First-principles data

We ran SG4 on Sb substituting for Ti in Ti4O5 (space group I4/m) (1 in 16) (remark: doubtful: it includes the strain energy of another functional's geometry) and found that its substitutional energy is 6.22 eV.
When NaInPo₂ (space group I4/mcm, no. 140) is calculated with r2SCAN+rVV10, the hull distance is 0.0 meV per atom, the E_coh per atom is 2.73 eV atom⁻¹, the theoretical density is 7.00 g/cc and the SOC-corrected formation energy is -0.494 eV atom⁻¹.
We ran r2SCAN+rVV10 and r2SCAN on SnPO₃F (space group P2₁/c, no. 14) and found that its Fröhlich coupling constant α for electrons is 3.17, its polaronic binding energy of a conduction electron is 145 meV, its polaronic electron mass is 1.3 m_0, its hole Fröhlich parameter α_h is 4.81, its hole polaron stabilization energy is 229 meV and its effective longitudinal optical phonon frequency is 44 meV.
When WCrB (space group Pmma, no. 51) is calculated with r2SCAN, the total spin moment M_spin with spin–orbit coupling (SOC) is 0.42 μB per formula unit.
We ran PET-OMat-S (machine-learned potential) on BaLa3Pd (space group I4mm) and found that its lowest zone-centre optic mode frequency (negative when imaginary) is 25.75 cm⁻¹.
We ran r2SCAN+rVV10 with HSE06 band edges on a R3̄m KLaO₂(101̄4)/F4̄3m ZnS(110) junction, coincidence cell 2 and found that its valence band offset of KLaO₂ with respect to ZnS is -0.652 eV and its conduction band offset of KLaO₂ with respect to ZnS is 1.07 eV.
We ran r2SCAN on LuAuGe (space group P63mc) and found that its shear modulus μ is 49.3 GPa, its elastic modulus is 128 GPa, its Poisson's ratio σ is 0.30, its theoretical density is 12.3 g/cc, its bulk modulus under hydrostatic loading is 104 GPa and its universal anisotropic index is 0.38.
When Sr₅Mg₄In (space group P4/mmm, no. 123) is calculated with r2SCAN, the interband ε_2 at 0.5 eV is 56, the interband ε_2 at 0.75 eV is 19, the interband ε_2 at 1 eV is 13, the interband ε_2 at 1.25 eV is 13, the interband ε_2 at 1.5 eV is 11 and the interband ε_2 at 2 eV is 13.
We ran PET-OMat-S (machine-learned potential) on TiMo₂ (space group Cmme, no. 67) and found that its lowest zone-centre optic mode frequency (negative when imaginary) is 36.84 cm⁻¹.
When Sr₂Cu₄As₃P (space group P4̄m2, no. 115) is calculated with r2SCAN, the interband ε_2 at 0.5 eV is 52, the interband ε_2 at 0.75 eV is 30, the interband ε_2 at 1 eV is 14, the interband ε_2 at 1.25 eV is 6.1, the interband ε_2 at 1.5 eV is 4.7 and the interband ε_2 at 2 eV is 3.6.
We ran r2SCAN on TaNbVRu (space group P4mm, no. 99) and found that its shear modulus μ is 97.5 GPa, its elastic modulus is 256 GPa, its Poisson's ratio σ is 0.32, its theoretical density is 11.3 g/cc, its bulk modulus under hydrostatic loading is 231 GPa and its universal anisotropic index is 0.09.
When olivine-type Mg₂SnS₄ is calculated with a hybrid's calculation of manganese's light (HSE06 ΔSCF on r2SCAN+U's structure, scaled to measurement), the emission energy E_em of Mn²⁺ is 1.63 eV.